Simulation summary

According to HSE06 with spin–orbit coupling, orthorhombic Sr2GeN2 (Cmce, No. 64) has a thermopower S (undoped, c direction, 300 K) of -1 μV/K.
According to HSE, HfTe5 (Cmcm) has a computed VBM–CBM gap of 0.00 eV. Measurements on it find a band gap of 0.02 eV (single crystal, Arrhenius fit of resistance).